K2ZrTeO6 (space group No. 225) / r2SCAN+rVV10 / formation enthalpy -2.34 eV atom⁻¹
Pt3Si (space group No. 140) / DFT (LDA) / formation enthalpy -0.53 eV atom⁻¹; vs observed: Pt3Si (phase not stated): formation enthalpy -211 kJ/mol (298 K)
MoAlSb (space group No. 107) / DFT (r2SCAN) / formation enthalpy -0.15 eV atom⁻¹
InAl7N5AsP2 (space group No. 6) / MACE-MPA-0 (machine-learned potential) / formation enthalpy -0.73 eV atom⁻¹
BiAsTeSe2 (space group No. 160) / HSE06+D3 / formation enthalpy -0.23 eV atom⁻¹
YScPtAu (space group No. 216) / DFT (r2SCAN) / formation enthalpy -1.05 eV atom⁻¹
Bi4Sb2Te9 (space group Cm) / r2SCAN+D3(BJ) / formation enthalpy -0.22 eV atom⁻¹
SrMg2AuGa (space group No. 107) / r2SCAN+SOC / formation enthalpy -0.52 eV atom⁻¹
MgTi2Pt2 (space group No. 127) / DFT (r2SCAN) / formation enthalpy -0.83 eV atom⁻¹
Ta3TeSe5 (space group No. 8) / rVV10 / formation enthalpy -0.66 eV atom⁻¹
LiPaUSe4 (space group No. 74) / r2SCAN+rVV10 / formation enthalpy -1.53 eV atom⁻¹
Ni3In7 (space group Im-3m) / DFT (r2SCAN) / formation enthalpy -0.18 eV atom⁻¹; vs observed: formation enthalpy -176.9 kJ/mol (298.15 K, experimental value quoted from Schmid)
V2Ru3As2 (space group R3m) / DFT (r2SCAN) / formation enthalpy -0.32 eV atom⁻¹
HgZn4SSe4 (space group No. 119) / DFT (PBEsol) / formation enthalpy -0.59 eV atom⁻¹
SnP (space group Cmcm) / DFT (r2SCAN) / formation enthalpy 0.11 eV atom⁻¹
RbKAgAs (space group P21/m) / DFT (r2SCAN) / formation enthalpy -0.49 eV atom⁻¹